Computed values

| compound | space group | functional | result | measured |
|---|---|---|---|---|
| L12 FePd3 | Pm-3m | AM05 | spin moment of iron 3.29 μ_B; spin moment of palladium 0.36 μ_B | ordered moment 2.73 μB (AuCu3 type, for Fe, literature value, atomic order possibly incomplete), ordered moment 0.42 μB (Cu3Au type, for Pd, atomically ordered, neutron diffraction) |
| cubic iron germanide | - | revPBE+D3 | spin moment of iron 1.12 μ_B | ordered moment 1 μB (cubic B20, for Fe, quoted from earlier work) |